Computed values

HfS3 (space group P2_1/m), uniaxial [010] strain of +1% / HSE06+D3 / calculated minimum direct band gap 2.041 eV / strain energy per atom 0.929 meV atom⁻¹ / uniaxial stress (+ tensile, − compressive) 1.527 GPa [experiment: HfS3 (monoclinic ZrSe3-type, P21/m): smallest direct gap 2.3 eV (nanostructure, UV-vis-NIR absorption)]
InGa3PSb3 (space group Amm2), (100) biaxial strain, ε = -1.5% / HSE06 / calculated minimum direct band gap 0.621 eV / median photon energy of the optical transitions 3.993 eV
USbAsO6 (space group Cm), 2D sheet, 1 layer thick / r²SCAN+D3(BJ)-ATM / calculated minimum direct band gap 2.384 eV
Ca5Bi2O2 (space group P4/mmm), (001) biaxial strain, ε = +2.4% / evGW0@r²SCAN / calculated minimum direct band gap 2.365 eV / median photon energy of the optical transitions 5.308 eV